Computed values

Task: estimate the hybrid DFT (HSE06) result for orthorhombic MgAgNaF4 (Imma).
Answer: calculated band gap 4.17 eV

Q: What does DFT (r2SCAN) give for tetragonal Cu2AgSiSe4 (I-42m)?
A: The calculated band gap is 0.00 eV.

Task: estimate the hybrid DFT (HSE06) result for orthorhombic Sn2TiCuS5 (Cmc2_1).
Answer: calculated band gap 0.00 eV

Q: What does DFT (r2SCAN) give for monoclinic LaSr2NaSe4 (P2/m) (on the lattice of NaSr2LaS4)?
A: The calculated band gap is 1.69 eV.

Task: estimate the hybrid DFT (HSE06) result for rhombohedral Cr3Cu2SbSe8 (R-3m) (spins up-up-down).
Answer: calculated band gap 0.00 eV

Q: What does hybrid DFT (HSE06) give for orthorhombic SnPb2S3 (Amm2) (-0.5% uniaxial strain along [001])?
A: The calculated band gap is 1.20 eV.

Task: estimate the DD-r²SCANH with spin-orbit coupling result for tetragonal Zn2CdMgS4 (I-42m).
Answer: calculated band gap 3.85 eV

Q: What does DFT (r2SCAN) give for tetragonal Sn4RuLi (I4/mcm)?
A: The calculated band gap is 0.00 eV.

Task: estimate the HSE12 result for monoclinic Ga3Cd2ZnV (C2/m).
Answer: calculated band gap 0.00 eV

Task: estimate the DFT (r2SCAN) result for tetragonal Ir5TiP (P4/mmm).
Answer: calculated band gap 0.00 eV

Q: What does HSE06@PBE give for zinc-blende aluminum arsenide (-2% biaxial strain in the (001) plane)?
A: The calculated band gap is 1.92 eV.
Experiment gives unstrained AlAs (F-43m) a band gap of 2.16 eV.

Q: What does DD-r²SCANH give for half-Heusler MgLiP (F-43m)?
A: The calculated band gap is 2.63 eV.
Experiment gives it a band gap of 2.3 eV (cubic MgAgAs type (C1b, half-Heusler), powder, 300 K, UV-Vis diffuse reflectance).

Task: estimate the HSEsol result for orthorhombic GaLa3Se6 (Cmc2_1).
Answer: calculated band gap 2.45 eV

Task: estimate the hybrid DFT (HSE06) result for monoclinic NpPdKTe3 (P2_1/m).
Answer: calculated band gap 0.00 eV

Q: What does DFT (r2SCAN) give for tetragonal Au2AgSb2Sn (P-4m2)?
A: The calculated band gap is 0.00 eV.

Task: estimate the rev-vdW-DF2 result for cubic RhNaAs (P2_13).
Answer: calculated band gap 0.00 eV

Q: What does hybrid DFT (HSE06) give for monoclinic TiSrSiO5 (C2/c)?
A: The calculated band gap is 4.52 eV.

Task: estimate the hybrid DFT (HSE06) result for monoclinic NbHf2N3 (C2/m).
Answer: calculated band gap 0.00 eV

Q: What does hybrid DFT (HSE06) give for tetragonal TiHfPb4O8 (P-4b2)?
A: The calculated band gap is 2.96 eV.

Task: estimate the r²SCAN+U+rVV10 result for tetragonal VRb2I2Cl4 (I4/mmm).
Answer: calculated band gap 0.54 eV

Q: What does DFT (r2SCAN) give for monoclinic Rb2Cs2P2O7 (C2/m)?
A: The calculated band gap is 5.20 eV.

Task: estimate the r²SCAN+D3(BJ) result for triclinic C6H6N2O2Te (P-1).
Answer: calculated band gap 2.34 eV

Task: estimate the hybrid DFT (HSE06) result for beta-SnAg8Se6.
Answer: calculated band gap 0.83 eV
As measured, SnAg8Se6 (Pmn21) has a band gap of 0.82 eV.

Q: What does hybrid DFT (HSE06) give for tetragonal K2TeF6 (P4_2/mnm)?
A: The calculated band gap is 5.51 eV.

Q: What does hybrid DFT (HSE06) give for monoclinic Au2Rb4BrCl (P2/m)?
A: The calculated band gap is 3.26 eV.

Q: What does DFT (PBEsol) give for CdHgSeTe (Pm) (-0.8% uniaxial strain along [001])?
A: The calculated band gap is 0.00 eV.

Q: What does DFT (LDA) give for tetragonal Al7CaSr2 (P-4m2)?
A: The calculated band gap is 0.00 eV.

Task: estimate the hybrid DFT (HSE06) result for orthorhombic Bi2HgCaBa (Cmc2_1).
Answer: calculated band gap 0.12 eV

Q: What does TPSSh give for rhombohedral Zn4CdSe5 (R3m) (on the lattice of CdZn4S5)?
A: The calculated band gap is 2.15 eV.
In experiments on Cd0.2Zn0.8Se (alloy, zincblende, F-43m), the band gap is 2.37 eV (film, 300 K, spectroscopic ellipsometry).

Task: estimate the hybrid DFT (HSE06) result for WTi2Se6 (P-31m).
Answer: calculated band gap 0.00 eV

Task: estimate the hybrid DFT (HSE06) result for C4H6N8O4 (Fdd2).
Answer: calculated band gap 4.53 eV

Q: What does DFT (LDA) give for monoclinic Al2SeS (P2/m)?
A: The calculated band gap is 1.55 eV.